DFT results

With GW (G₀W₀@PBEsol), we obtain for monoclinic ScNbO₄ (space group C2/m) (+1.6% biaxial strain in the (001) plane) a theoretical band gap of 5.06 eV. Experimentally, ScNbO4 (P2/c) has an optical gap of 4.8 eV (from a fit with excitons, not a Tauc plot, at room temperature, by diffuse reflectance, on a powder).

Calculations on orthorhombic Li₈SnGeO₈ (space group Amm2) with DFT (r2SCAN) yield a direction-averaged hole mass mh (harmonic mean) of 1.568 m_e and a median ħω of optical transitions of 10.25 eV.

Calculations on a random mixed crystal of MnPt₀.₇₅Rh₀.₂₅ (space group P4/mmm) with DFT (r2SCAN) yield a mean absolute spin magnetic moment within Mn atomic spheres of 3.98 μ_B.

Calculations on rhombohedral Mg₂Co₃MnS₈ (space group R3̄m) with DFT (r2SCAN) yield a formation energy per atom of -0.82 eV atom⁻¹.